DFT results

formula, space group, case, observed, method, remark, result
orthorhombic Zr3GeO, "Cmcm, orthorhombic", -, -, r2SCAN, -, "electrons per atom (filled shells, Zr 4d) 3.0; band centre from the Fermi level (filled shells, Zr 4d) -2.30 eV; electrons per atom (filled shells, Ge 4s) 1.3; band centre from the Fermi level (filled shells, Ge 4s) -9.27 eV; electrons per atom (filled shells, Ge 4p) 3.0; band centre from the Fermi level (filled shells, Ge 4p) -3.14 eV"
monoclinic RuPS, "P2_1/c, monoclinic", "(001) surface, terminated by P over S, from the bulk band edges", -, HSE06, -, surface electron affinity 4.7 eV
1L-lanthanum oxybromide/1L-zirconium nitride bromide, -, -, -, HSE06 with r²SCAN's spin-orbit shift, -, calculated lower sheet's gap 2.58 eV; calculated upper sheet's gap 5.54 eV
hexagonal SrMo6Te6, "P-6, hexagonal", -, -, r²SCAN+rVV10, -, daylight through a 10 nm film 29 %; width of hyperbolic range 0.29 eV; mean interband ε2 from 800 to 2500 nm 3.1
tetragonal LiAgBeSiTe4, "I-4, tetragonal", -, -, r²SCAN+rVV10, -, formation energy -0.4 eV per atom
triclinic Ca2V2O7, "P-1, triclinic", -, "band gap 2.67 eV (powder, UV-visible absorption edge)", HSE06, -, calculated band gap 4.6 eV
cubic BaMg3Pd, "Pm-3m, cubic", -, -, r2SCAN, -, elastic constant (C11) 80.4 GPa; elastic constant (C12) 18.0 GPa; elastic constant (C44) 14.5 GPa
2H-WS2, "P6_3/mmc, hexagonal", C–O complex (C_S–O_S), -, r2SCAN, C_S–O_S(0) has its parts in two layers, binding energy (positive if they attract) (C_S(0) + O_S(0) → C_S–O_S(0)) 0.00 eV